DFT results

Compound, Symmetry, System, Theory, Remark, Result, experiment
a-AlN, -, P_Al, HSE06, this method missed its lab check in oxides; a learned potential made the glass; only 3 of 6 sites gave a value, standard deviation over sites of the vertical level above valence band (charge -1 to 0) 0.13 eV, -
Sc3C2, "Fddd, no. 70", -, r2SCAN, -, volume 15.9 Å³ per atom, -
PdIn6Bi2, "P-62m, no. 189", -, r2SCAN+rVV10, -, absorption of a small sphere in water (400 to 700 nm) 9.0 μm²/μm³; absorption of a small sphere in water (700 to 1350 nm) 2.3 μm²/μm³, -
Fr4KCl5, "Immm, no. 71", -, r2SCAN+rVV10, -, "electrons per atom (filled shells, K 3p) 6.0; band centre from the valence band top (filled shells, K 3p) -11.31 eV; electrons per atom (filled shells, Cl 3p) 5.8; band centre from the valence band top (filled shells, Cl 3p) -0.42 eV", -
Cu2HgSiTe3Se, Cm, "(110) surface, ending in half a plane of Hg over Te, Cu and Se and, on the other side, ending in half a plane of Hg over Te, Cu and Te", r2SCAN+rVV10, -, mean surface energy 0.49 J/m²; mean tensile surface stress averaged over directions 0.1 N/m, -
orthorhombic samarium chromite(121) surface, -, -, r2SCAN, -, adsorption energy of whole NH3 in r2SCAN -1.41 eV, -
K3Ce3PaS8, "R-3m, no. 166", -, r2SCAN+rVV10 shifted to the HSE06 gap, -, refractive index at long wavelengths 2.12; electronic permittivity 4.51; refractive index at 589 nm 2.37; birefringence at long wavelengths 0.191; birefringence at 589 nm 0.455; onset of direct absorption at 1 per μm 1.83 eV, -
Pt2MoO7, "P2_1/c, no. 14", temperature: 1600, PET-MAD, -, "difference between the largest and the smallest expansion along the cell's axes, from 300 K to 1600 K, in dynamics under a universal potential 1.5 10⁻⁶/K", -
Al2BiAs, "I-42d, no. 122", Mn_Al, the study of a defect in HSE06 (with r2SCAN's lattice and size correction), -, "defect's acceptor level by HSE06, above the valence-band top 0.30 eV; defect's deepest level by HSE06, from the nearer band edge 0.30 eV", -
K5Nb(CN)8, "I-4, no. 82", -, r2SCAN, -, largest electrons' part of the Pockels coefficient 0.35 pm/V, -
Cs3KTl2H6, "P-3m1, no. 164", -, r2SCAN+rVV10, -, field gradient Vzz (K) -0.34 ×10²¹ V/m²; field gradient's asymmetry (K) 0.00; quadrupole coupling size (K) 0.501 MHz; highest NQR line (K) 0.250 MHz; field gradient Vzz (Tl) -29.4 ×10²¹ V/m²; field gradient's asymmetry (Tl) 0.00, -
NaSnSb, "P6_3mc, no. 186", -, r2SCAN+rVV10, -, states at Fermi level with spin-orbit coupling 0.03 per eV per atom, -
BaAgP, "I4_1md, no. 109", -, HSE06, -, calculated band gap 0.84 eV, -
Na4H2O2BrCl, "Pm, no. 6", -, HSE06, -, calculated band gap 4.89 eV, -
AgGa2Al6, "C2/c, no. 15", -, r2SCAN, -, nearest neighbours (Ag–Al) 2.60 Å; nearest neighbours (Ga–Ga) 2.64 Å; nearest neighbours (Ga–Al) 2.68 Å, -
Mg4Ag5Ga2, "C2/m, no. 12", -, r2SCAN, -, nearest neighbours (Ag–Ga) 2.70 Å; nearest neighbours (Mg–Ag) 2.80 Å, -
Na2Ni(NH3)2(NH2)4, I4/m, -, r2SCAN+rVV10, -, energy above hull 0.0 meV/atom; cohesive energy 3.35 eV/atom; density 1.70 g/cm³, -
PdCu4, "I4/m, no. 87", -, MACE-MPA-0 (machine-learned potential), -, bulk modulus 142 GPa, -
MoPt2-type WPt2, -, -, PBEsol + spin-orbit coupling, -, superconducting gap 0.074 meV; London penetration depth 41 nm; coherence length 1100 nm; Sommerfeld coefficient with phonon enhancement 5.8 mJ/(K² mol of formula units); states of both spins at Fermi level 0.58 per eV per atom; plasma energy 5.7 eV, -
V4O5F7, "P1, no. 1", -, r2SCAN+U, -, energy above hull 13 meV/atom; density 3.48 g/cm³, -
wurtzite CdTe, P63mc, -, HSE06, -, volume 35.4 Å³ per atom, CdTe (F-43m): volume 34.01 Å³/atom (diffraction)
Ag2Al2Te3Se, "C2, no. 5", "F_Te, 2a site (0, 0.71, 0), most favorable growth conditions for the defect", r2SCAN+rVV10 with HSE06 band edges, -, formation energy with Fermi level in mid gap 2.31 eV, -
Cu2InAlSe4, "I-4, no. 82", under biaxial strain of +0.75% in the (001) plane, r2SCAN, -, "energy relative to the unstrained cell 0.585 meV/atom; mean in-plane stress, positive in tension 0.534 GPa", -
TaPd2Au, "Pmmm, no. 47", -, r2SCAN, -, field gradient Vzz (Ta) 11.3 ×10²¹ V/m²; quadrupole coupling size (Ta) 870 MHz; highest NQR line (Ta) 184 MHz; field gradient Vzz (Pd) 6.01 ×10²¹ V/m²; field gradient's asymmetry (Pd) 0.47, -